Computed values

formula & symmetry & case & functional & computed band gap Eg [eV] & experiment \\
\hline
ordered Ga0.375Al0.625P0.125As0.875 & Pm & - & HSE06 & 1.96 & - \\
C3InTi4 & P63/mmc & - & r2SCAN & 0.00 & - \\
InS & Pnnm & - & HSE06 & 2.20 & band gap 1.9 eV (orthorhombic) \\
Li4O4Ti & Cmcm & - & HSE06 & 6.47 & - \\
GdGePO & R-3m & - & HSE06 & 0.70 & - \\
C2H2BClF3N & P-1 & at p = 1 GPa & M06-SX & 6.78 & - \\
Co2GeMoSi2Ti3 & Ima2 & - & PBEsol+DMFT & 0.00 & - \\
CuLaOS & P4/nmm & - & r2SCAN & 1.93 & band gap 3.1 eV (ZrCuSiAs type, direct) \\
La3Mn4AmO12 & Pm & - & HSE06 & 0.23 & - \\
Be2Ge2P3Bi & C2 & - & LDA (VWN) & 0.17 & - \\
CdY2ScN & P4/mmm & - & HSE06 & 0.00 & - \\
GaO6Y3 & R3 & - & r2SCAN & 4.92 & GaO6Y3 (Cmc21): band gap 5.49 eV (powder, UV-visible absorption) \\
BrF2Na & R-3m & - & DD-RSH-CAM & 6.08 & - \\
CsKSb3 & Fmmm & - & LDA & 0.00 & - \\
Ni2Sb2Zr & I4/mmm & - & LDA & 0.00 & - \\
CoFe5Ga2 & Pbam & - & GAM & 0.00 & - \\